Calculated properties

B2 ScIr in Pm-3m
functional: r²SCAN+rVV10
ΔE_f: -1.10 eV per atom
observed: formation enthalpy = -180 kJ/mol (by direct synthesis calorimetry)

tetragonal Y5Ge2Sb in I4/mcm
functional: r²SCAN
ΔE_f: -0.95 eV per atom

hexagonal Ag5Sb in P-62m
functional: r²SCAN
ΔE_f: 0.04 eV per atom

orthorhombic NaBaP3O9 in P212121
functional: r²SCAN
ΔE_f: -2.63 eV per atom